DFT results

## orthorhombic VS3 (#63), in the unit cell of NbS3
PBEsol+DMFT results
linear specific heat coefficient γ: 16.408 mJ/(mol K²)

## hexagonal Zr2VC (#187)
PBEsol+DMFT results
linear specific heat coefficient γ: 14.944 mJ/(mol K²)

## tetragonal Co2Ni3Ag (#123), biaxial ε∥ = -1.5%, (001) plane
PBEsol+DMFT results
linear specific heat coefficient γ: 147.48 mJ/(mol K²)

## tetragonal Hf4ZrRh (#123)
PBEsol+DMFT results
linear specific heat coefficient γ: 14.112 mJ/(mol K²)

## monoclinic Ti2V6C4AsP3 (#8)
PBEsol+DMFT results
linear specific heat coefficient γ: 16.48 mJ/(mol K²)

## tetragonal TiNbSi2As2 (#99)
PBEsol+DMFT results
linear specific heat coefficient γ: 4.902 mJ/(mol K²)

## FeIr3 (P4/mmm)
PBEsol+DMFT results
linear specific heat coefficient γ: 14.440 mJ/(mol K²)

## trigonal NiTi (#157), -2% uniaxial deformation along [0001]
PBEsol+DMFT results
linear specific heat coefficient γ: 7.626 mJ/(mol K²)

## cubic TiCo (#221), -3.6% uniaxial deformation along [111]
PBEsol+DMFT results
linear specific heat coefficient γ: 9.212 mJ/(mol K²)

## TbNi2Ge2 (I4/mmm), (100) surface, 4.0 Å film
PBEsol+DMFT results
linear specific heat coefficient γ: 9.755 mJ/(mol K²)

## trigonal AuNi2InSb (#156)
PBEsol+DMFT results
linear specific heat coefficient γ: 5.740 mJ/(mol K²)

## tetragonal HfNi2Si2 (#139)
PBEsol+DMFT results
linear specific heat coefficient γ: 5.745 mJ/(mol K²)

## tetragonal BaCoNiAs2 (#119), in the unit cell of BaCoNiP2
PBEsol+DMFT results
linear specific heat coefficient γ: 15.865 mJ/(mol K²)

## RuI3 (C2/m)
PBEsol+DMFT results
linear specific heat coefficient γ: 27.576 mJ/(mol K²)

## orthorhombic Ta2Nb2Mn3Fe (#25), 2/2 superlattice
PBEsol+DMFT results
linear specific heat coefficient γ: 20.808 mJ/(mol K²)

## TiIrCoSi (F-43m), (110) surface, 6.3 Å film
PBEsol+DMFT results
remark: not the ground state
linear specific heat coefficient γ: 9.024 mJ/(mol K²)

## tetragonal NbGe2 (#139), biaxial ε∥ = -1.5%, (001) plane
PBEsol+DMFT results
linear specific heat coefficient γ: 2.181 mJ/(mol K²)
measured: NbGe2 (P6222): Sommerfeld coefficient 7.35 mJ/(mol K²) (by heat capacity, on a single crystal)

## (110)-oriented tetragonal Ni8Cu surface (#139), t_film = 10.4 Å
PBEsol+DMFT results
linear specific heat coefficient γ: 295.92 mJ/(mol K²)

## ScIr2Co (P4/mmm)
PBEsol+DMFT results
linear specific heat coefficient γ: 17.480 mJ/(mol K²)

## orthorhombic NbN (#63)
PBEsol+DMFT results
linear specific heat coefficient γ: 1.526 mJ/(mol K²)
measured: NbN (phase not stated): Sommerfeld coefficient 2.6 mJ/(mol K²) (low-temperature specific heat)

## tetragonal Zr2Co2Al (#127)
PBEsol+DMFT results
linear specific heat coefficient γ: 15.320 mJ/(mol K²)

## Ni5AuSn6 (R-3)
PBEsol+DMFT results
linear specific heat coefficient γ: 14.04 mJ/(mol K²)

## Ta2W4Mo (R-3m)
PBEsol+DMFT results
linear specific heat coefficient γ: 6.685 mJ/(mol K²)

## trigonal Ta5VC6 (#164)
PBEsol+DMFT results
linear specific heat coefficient γ: 9.22 mJ/(mol K²)

## orthorhombic Sr3HfTi2Pt6 (#65)
PBEsol+DMFT results
linear specific heat coefficient γ: 18.91 mJ/(mol K²)

## (0001)-oriented D019 Co3Pt surface, t_film = 4.1 Å
PBEsol+DMFT results
linear specific heat coefficient γ: 115.32 mJ/(mol K²)

## monoclinic NbV5 (#10)
PBEsol+DMFT results
linear specific heat coefficient γ: 30.798 mJ/(mol K²)

## Co2Ni3Pt3Al4 (Pm), at 15 GPa
PBEsol+DMFT results
linear specific heat coefficient γ: 33.91 mJ/(mol K²)

## monoclinic Co7Ag (#8)
PBEsol+DMFT results
linear specific heat coefficient γ: 145.44 mJ/(mol K²)

## (110)-oriented tetragonal Ti5NbCo4 surface (#123), t_film = 4.2 Å
PBEsol+DMFT results
linear specific heat coefficient γ: 40.57 mJ/(mol K²)

## trigonal WVN (#156)
PBEsol+DMFT results
linear specific heat coefficient γ: 6.657 mJ/(mol K²)

## (110)-oriented tetragonal PdNiCu surface (#107), t_film = 5.6 Å
PBEsol+DMFT results
linear specific heat coefficient γ: 65.76 mJ/(mol K²)